{"formula": "Ca2Al2Hf2O9", "sg": "#60", "xc": "HSE06 hybrid DFT", "theoretical least direct gap [eV]": 6.84, "theoretical band gap with spin-orbit coupling [eV]": 6.84, "theoretical least direct gap with spin-orbit coupling [eV]": 6.84}
{"formula": "KMgAsSe3", "sg": "#11", "xc": "HSE06 hybrid DFT", "theoretical least direct gap [eV]": 1.99, "theoretical band gap with spin-orbit coupling [eV]": 1.59}
{"formula": "ReO2F3", "sg": "P21/c", "xc": "HSE06 hybrid DFT", "theoretical least direct gap [eV]": 5.32, "theoretical band gap with spin-orbit coupling [eV]": 5.14, "theoretical least direct gap with spin-orbit coupling [eV]": 5.19}
{"formula": "K3AlBr6", "sg": "#36", "xc": "r2SCAN+rVV10", "theoretical least direct gap [eV]": 3.79}
{"formula": "C2H2BrN3Zn", "sg": "P21/c", "xc": "r2SCAN+rVV10", "theoretical least direct gap [eV]": 4.87}
{"formula": "Ca4As3", "sg": "#55", "xc": "HSE06 hybrid DFT", "theoretical least direct gap [eV]": 1.40, "theoretical band gap with spin-orbit coupling [eV]": 1.12}
{"formula": "Ag6CuF8", "sg": "C2/m", "xc": "r2SCAN meta-GGA", "theoretical least direct gap [eV]": 0.31}
{"formula": "Mg3ZnTe4", "sg": "#215", "xc": "r2SCAN0", "theoretical least direct gap [eV]": 3.76, "theoretical band gap with spin-orbit coupling [eV]": 3.47, "density [g/cm³]": 4.19, "energy above competing phases [meV/atom]": 14}
{"formula": "84R-SiC", "xc": "HSE06 hybrid DFT", "theoretical least direct gap [eV]": 4.08, "theoretical band gap with spin-orbit coupling [eV]": 2.86, "observed": "SiC (2H, P63mc): band gap 3.2 eV; SiC (cubic, F-43m): smallest direct gap 6.0 eV (300 K)"}
{"formula": "Na2PbZnF8", "sg": "#65", "xc": "r2SCAN meta-GGA", "theoretical least direct gap [eV]": 2.84, "theoretical band gap with spin-orbit coupling [eV]": 2.63}
{"formula": "ScAl3O6", "sg": "#146", "xc": "r2SCAN meta-GGA", "theoretical least direct gap [eV]": 5.87}
{"formula": "CsRb4CuO2Se", "sg": "#123", "xc": "r2SCAN+rVV10", "theoretical least direct gap [eV]": 1.10}
{"formula": "Cu(NO3)2", "sg": "#2", "xc": "HSE06 hybrid DFT", "theoretical least direct gap [eV]": 3.45}
{"formula": "CsRbAuP", "sg": "#11", "xc": "HSE06 hybrid DFT", "theoretical least direct gap [eV]": 1.40, "theoretical band gap with spin-orbit coupling [eV]": 1.26, "theoretical least direct gap with spin-orbit coupling [eV]": 1.33}
{"formula": "CuMgTi(PO4)3", "sg": "R3c", "xc": "HSE06 hybrid DFT", "theoretical least direct gap [eV]": 2.42}
{"formula": "C14H12N2O3", "sg": "#9", "xc": "HSE06 hybrid DFT", "theoretical least direct gap [eV]": 2.69, "theoretical band gap with spin-orbit coupling [eV]": 2.69}
{"formula": "GaGeO3", "sg": "#15", "xc": "HSE06 hybrid DFT", "theoretical least direct gap [eV]": 3.25, "theoretical band gap with spin-orbit coupling [eV]": 3.25}
{"formula": "CCTO (CaCu3Ti4O12)", "xc": "r2SCAN meta-GGA", "theoretical least direct gap [eV]": 1.29, "observed": "smallest direct gap 2.2 eV (powder, optical absorption at room temperature)"}
{"formula": "Ag2TiGeO5", "sg": "#36", "xc": "HSE06 hybrid DFT", "theoretical least direct gap [eV]": 2.47, "theoretical band gap with spin-orbit coupling [eV]": 2.43}
{"formula": "NaCaAlF6·H2O", "sg": "#15", "xc": "r2SCAN meta-GGA", "theoretical least direct gap [eV]": 7.76}
{"formula": "La3Sc2Ga3O12", "sg": "Ia-3d", "xc": "r2SCANh", "theoretical least direct gap [eV]": 4.81, "density [g/cm³]": 5.70, "energy above competing phases [meV/atom]": -35}
{"formula": "MgCdZn2Se4", "sg": "#82", "xc": "HSE06 hybrid DFT", "theoretical least direct gap [eV]": 2.47}
{"formula": "KSc(SO4)2", "sg": "P-3m1", "xc": "HSE06 hybrid DFT", "theoretical least direct gap [eV]": 6.19, "theoretical band gap with spin-orbit coupling [eV]": 6.11}
{"formula": "VHP2O7", "sg": "#4", "xc": "HSE06 hybrid DFT", "theoretical least direct gap [eV]": 3.18}
{"formula": "Tl2RhNp3O12", "sg": "#1", "xc": "HSE06 hybrid DFT", "theoretical least direct gap [eV]": 1.41}
{"formula": "K3Ag3Sb2", "sg": "#166", "xc": "HSE06 hybrid DFT", "theoretical least direct gap [eV]": 1.66, "theoretical band gap with spin-orbit coupling [eV]": 1.51, "theoretical least direct gap with spin-orbit coupling [eV]": 1.51}
{"formula": "Cu2Ga2TeS3", "sg": "#5", "xc": "HSE06 hybrid DFT", "theoretical least direct gap [eV]": 1.81, "theoretical band gap with spin-orbit coupling [eV]": 1.77}
{"formula": "Sc(SeO3)(OH)", "sg": "P-1", "xc": "r2SCAN meta-GGA", "theoretical least direct gap [eV]": 4.52}
{"formula": "CaHg3Se4", "sg": "#215", "xc": "HSE06 hybrid DFT", "theoretical least direct gap [eV]": 0.92, "theoretical band gap with spin-orbit coupling [eV]": 0.81}
{"formula": "Cu2MgSiTeSe3", "sg": "#31", "xc": "HSE06 hybrid DFT", "theoretical least direct gap [eV]": 1.80, "theoretical band gap with spin-orbit coupling [eV]": 1.73}
{"formula": "C6H9N3O5S", "sg": "#9", "xc": "HSE06 hybrid DFT", "theoretical least direct gap [eV]": 5.31, "theoretical band gap with spin-orbit coupling [eV]": 5.29}
{"formula": "YZnAsO", "sg": "#166", "xc": "r2SCAN+rVV10", "theoretical least direct gap [eV]": 1.15, "observed": "YZnAsO (P4/nmm): band gap 1.9 eV (optical)"}